Computed values

r²SCAN+U gives orthorhombic dicalcium ferrite in Pmmm, No. 47 a volume of 12.1 Å³/atom. In the lab, Ca2Fe2O5 (Pnma) shows a volume of 12.46 Å³/atom (diffraction). r²SCAN predicts that orthorhombic MgPdAl2 in Cmcm, No. 63 has a share of sunlight that a flat surface absorbs of 31 %, a plasmonic quality −ε1/ε2 at 532 nm of 0.20, a reflectance at 532 nm of 54 %, a transmittance of daylight through a film 10 nm thick of 32 % and a contrast of the reflectance between polarisations at 532 nm of 5 points.